Simulation summary

LaNbF7 (Pmmm) by r²SCAN+rVV10 (remark: the magnetic order is undecided) → net magnetic moment 0.11 μB per atom
HfVSe2Te2 (P-3m1, No. 164) by PBEsol+SOC → net magnetic moment 0.20 μB per atom
Zr2CoGe (P2_1/m, No. 11) by DFT (r2SCAN) → net magnetic moment 0.00 μB per atom
Ca7MnN6 (Pbcn, No. 60) by DFT (r2SCAN) → net magnetic moment 0.00 μB per atom
MgBeGe2P4 (I-4) by B3LYP → net magnetic moment 0.00 μB per atom
Ba3BiN2 (Cmcm, No. 63) by r²SCAN+rVV10 → net magnetic moment 0.00 μB per atom
NaCaCoF6 (C2, No. 5) by r²SCAN+U → net magnetic moment 0.15 μB per atom
FeCoAs (P-62m) by PBEsol+SOC → net magnetic moment 0.72 μB per atom
Ti3Ag4 (I4/mmm, No. 139) by DFT (r2SCAN) → net magnetic moment 0.00 μB per atom
SrCuF4 (I4/mcm) by r²SCANh → net magnetic moment 0.17 μB per atom
NbMnAl2 (P4/mmm, No. 123) by DFT (r2SCAN) → net magnetic moment 0.00 μB per atom
K7SrGd2B15O30 (R32, No. 155) by DFT (r2SCAN) → net magnetic moment 0.25 μB per atom
hexagonal lithium iodate by DFT (r2SCAN) → net magnetic moment 0.00 μB per atom
Cs2LiMoF6 (Fm-3m) by r²SCAN+U → net magnetic moment 0.00 μB per atom
Ba5SrCa2 (Pmc21) by DFT (r2SCAN) → net magnetic moment 0.00 μB per atom
V2W3O14 (P2/c, No. 13) by r²SCAN+U → net magnetic moment 0.00 μB per atom
NiIrGa (P3m1, No. 156) by DFT (r2SCAN) → net magnetic moment 0.16 μB per atom
Sn3VS7Te (P3m1, No. 156) by HSE06+D3(BJ) → net magnetic moment 0.10 μB per atom
FePt3 (I4/mmm, No. 139), (001) plane strained biaxially by +1.5% by DFT (LDA) → net magnetic moment 0.90 μB per atom [lab value: unstrained Fe0.25Pt0.75 (alloy, Fm-3m): saturation moment per atom 0.94 μB (4.2 K, magnetization)]
Mn3SnC (Pm-3m, No. 221) by DFT (r2SCAN) → net magnetic moment 0.00 μB per atom [lab value: saturation moment per atom 0.234 μB (cubic antiperovskite, powder, 5 K, SQUID magnetization)]
Mn2Au4Zn3 (C2/m, No. 12) by DFT (r2SCAN) → net magnetic moment 0.96 μB per atom
CsFeGaF6 (C2, No. 5) by r²SCAN+U → net magnetic moment 0.44 μB per atom
cubic silver phosphate by DFT (r2SCAN) → net magnetic moment 0.00 μB per atom
Fe2TiSn (P4/mmm, No. 123) by DFT (r2SCAN) → net magnetic moment 1.06 μB per atom
Sr3US7 (Imm2, No. 44) by r²SCAN+rVV10 → net magnetic moment 0.18 μB per atom
PuPt (R-3m) by hybrid DFT (HSE06) (remark: not the ground state) → net magnetic moment 2.65 μB per atom [lab value: PuPt (Cmcm): saturation moment per atom 0.11 μB (magnetisation)]
Al2SnSe4 (Cccm) by r²SCAN+rVV10 → net magnetic moment 0.00 μB per atom
4Hc-TaSe2 (P63mc) by r²SCAN+rVV10 → net magnetic moment 0.26 μB per atom
nickel ferrite (Imma, No. 74) by DFT (r2SCAN) → net magnetic moment 0.29 μB per atom [lab value: NiFe2O4 (inverse spinel, Fd-3m): saturation moment per atom 0.343 μB (0 K)]
NaInSb (P-3m1) by r²SCAN+rVV10 → net magnetic moment 0.00 μB per atom
CaLu2Co9 (R-3m) by DFT (r2SCAN) → net magnetic moment 1.12 μB per atom
nickel oxide (I4/mmm, No. 139) by SCAN+rVV10 → net magnetic moment 1.00 μB per atom